Within TM, SnCSi (#44) ((001) plane strained biaxially by -1.2%) is found to have a density of states within about 0.2 eV of the Fermi level of 0.200 states/eV per atom.
Within r2SCAN+rVV10, UCr₂Rb₂S₆ (#12) is found to have an energy above hull of 25 meV/atom, a cohesive energy of 4.47 eV/atom, a density of 4.31 g/cm³ and a formation energy with spin-orbit coupling of -1.417 eV/atom.
In₂AgSn₂Co₃ (#160) was studied in DFT-r2SCAN, where its magnetic moment equals 0.40 μB per atom.
Within DFT-HSE06, Mg on Hf's site next to Y on Zr's site in HfZrO4 (Pc) (an ordered alloy) (remark: the host may rearrange around Mg_Hf–Y_Zr(+1)) is found to have a net spin moment (charge +1) of 2 μB.
Within DFT-r2SCAN, La5Co2Cu2 (Ima2) is found to have a magnetic moment of 0.00 μB per atom.
Within r2SCAN+rVV10, amorphous B68N32 at 3.021 g/cm³ (remark: a learned potential made the glass; this method failed its lab check; its conductivities tend to be low) is found to have a Allen-Feldman thermal conductivity (600 K) of 3.20 W/(m K).
Within r2SCAN+rVV10, PuS₂Br₂ (#12) is found to have a band centre from the valence band top (filled shells, Br 4p) of -2.28 eV.
Within r2SCAN+rVV10 with HSE06 band edges, the V(Pt) defect in α-platinum(IV) oxide (#186) (remark: further charges may be stable) is found to have a zero phonon line (hole capture at charge -2) of 2.41 eV, a relaxation energy (hole capture at charge -2) of 0.13 eV, an emission peak if radiative (hole capture at charge -2) of 2.28 eV and an emission width at 300 K (hole capture at charge -2) of 0.19 eV.
NaCs₅Br₆ (#12) was studied in DFT-HSE06, where its calculated least direct gap equals 5.36 eV, its calculated band gap with spin-orbit coupling equals 5.19 eV and its calculated least direct gap with spin-orbit coupling equals 5.19 eV.
TlRbGeSe₃ (#12) was studied in r2SCAN+rVV10, where its volume equals 31.2 Å³ per atom.
Nb4GeB (P4/mcc) was studied in DFT-r2SCAN, where its mean Bader charge (Nb) equals 0.65 e, its mean Bader charge (Ge) equals -1.13 e and its mean Bader charge (B) equals -1.48 e.
KI (Fm-3m) was studied in r2SCAN and r2SCAN+rVV10, where its electronic permittivity equals 2.78, its ionic permittivity equals 1.94, its refractive index equals 1.67, its birefringence equals 0.000, its reflectance below the gap equals 0.063 and its electronic polarisability equals 7.64 Å³ per formula unit. Experiment gives KI (Fm-3m) an electronic permittivity of 2.68 (298 K) and a refractive index of 1.62 (at 10600 nm).
Ga₈FeLu₂ (#123) was studied in DFT-r2SCAN, where its plasma frequency equals 3.76 eV, its rms Fermi velocity equals 5.41 ×10⁵ m/s, its resistivity times mean free path equals 20.4 ×10⁻¹⁶ Ω m², its lowest plasma frequency equals 3.70 eV, its highest plasma frequency equals 3.79 eV and its resistivity times mean free path along best axis equals 20.1 ×10⁻¹⁶ Ω m².
TiMo2B2 (P4/mbm) was studied in DFT-r2SCAN, where its field gradient Vzz (Ti) equals -1.62 ×10²¹ V/m², its field gradient's asymmetry (Ti) equals 0.00, its quadrupole coupling size (Ti) equals 9.67 MHz, its highest NQR line (Ti) equals 2.07 MHz, its field gradient Vzz (Mo) equals -1.52 ×10²¹ V/m² and its field gradient's asymmetry (Mo) equals 0.06.
Within DFT-r2SCAN, the 189Os Mössbauer parameters of OsSr₃O₆ (#2) is found to have an isomer shift against a source of ¹⁸⁹Ir (Os) of -1.07 mm/s.
Within DFT-r2SCAN, LiH₂PO₄ (lithium phosphate monobasic) (#33) is found to have a rms displacement at 298 K (Li, a) of 0.122 Å, a rms displacement at 298 K (Li, b) of 0.117 Å, a rms displacement at 298 K (Li, c) of 0.120 Å, a rms displacement at 298 K (H, a) of 0.165 Å, a rms displacement at 298 K (H, b) of 0.158 Å and a rms displacement at 298 K (H, c) of 0.164 Å.
UMnTl₂Te₄ (#10) was studied in r2SCAN+rVV10, where its states at the Fermi level per eV per atom of its element (Te 5p) equals 0.095.
LaPt₅/SiGe (001) was studied in r2SCAN with HSE06 band edges (remark: this method failed its lab check), where its electron barrier equals 0.76 eV and its hole barrier equals 0.27 eV.
NbO (niobium monoxide) (#129) was studied in DFT-HSE06, where its calculated band gap equals 0.00 eV. When NbO (Pm-3m) is measured, the band gap is 0 eV (a metal, no gap).
Within r2SCAN+rVV10 with HSE06 band edges, tetragonal RbAgO (110) on top of tetragonal calcium molybdate (001) is found to have a valence offset (film less substrate) of 3.43 eV and a conduction offset (film less substrate) of 1.49 eV.
Within G0W0+BSE, beta-acetonitrile (methyl cyanide) (pressure: 4 GPa) is found to have a binding energy of the lowest direct exciton of 2.738 eV, an energy of the lowest bright exciton of 7.716 eV and a refractive index at 589 nm with excitons of 1.638.
Conduction-band electrons in B1 lanthanum phosphide was studied in HSE06 + SOC, where its highest power factor over relaxation time (300 K) equals 8.1 ×10¹⁰ W/(m K² s), its highest power factor over relaxation time (600 K) equals 21 ×10¹⁰ W/(m K² s) and its highest power factor over relaxation time (900 K) equals 37 ×10¹⁰ W/(m K² s).
Within GAM, the (110) surface of Sc3GaO (Cmcm) (9.5 Å film) is found to have a calculated band gap of 0.00 eV.
C11H10O4 (P-1) was studied in DFT-HSE06, where its calculated least direct gap equals 3.66 eV and its calculated band gap with spin-orbit coupling equals 3.58 eV.